First-principles data

| Crystal | Space group | experiment | Theory | Enthalpy of formation [eV per atom] |
|---|---|---|---|---|
| Al₂GaIr₄NaGe | P4/nmm | - | r²SCAN+rVV10 | -0.64 |
| NiB (nickel monoboride) | Cmcm | formation enthalpy = -46 kJ/mol (quoted from thermochemical reference data) | TM | -0.32 |
| CrPTeS₃ | C2/m | - | r²SCAN+rVV10 | -0.48 |
| CuBSe₂ | P4̄m2 | - | r²SCAN+rVV10 | -0.09 |
| YLaPSe | R3m | - | r²SCAN+rVV10 | -2.09 |
| lanthanum iron zinc carbide LaFe₂Zn₂C | P4/mmm | - | PET-OMat-S (machine-learned potential) | -0.16 |
| Ti2S3Te | Pmn21 | - | rev-vdW-DF2 | -1.36 |
| Ti₂ZrHfC₂N₂ | C2/m | - | PET-OMat-S (machine-learned potential) | -1.33 |